Tables give the first ionization energy of bromine (Br) as 11.81 eV.

The first ionization energy of the copper (Cu) atom is 7.73 eV.

The first ionization energy of niobium (Nb) is 6.76 eV.

The element barium (Ba) has a first ionization energy of 5.21 eV.

The first ionization energy of the rubidium (Rb) atom is 4.18 eV.

Potassium (K)'s first ionization energy is 4.34 eV.

The first ionization energy of cerium (Ce) is 5.54 eV.

The first ionization energy of palladium (Pd) is 8.34 eV.

The first ionization energy of the sodium (Na) atom is 5.14 eV.

In the gas phase, manganese (Mn) has a first ionization energy of 7.43 eV as a free atom.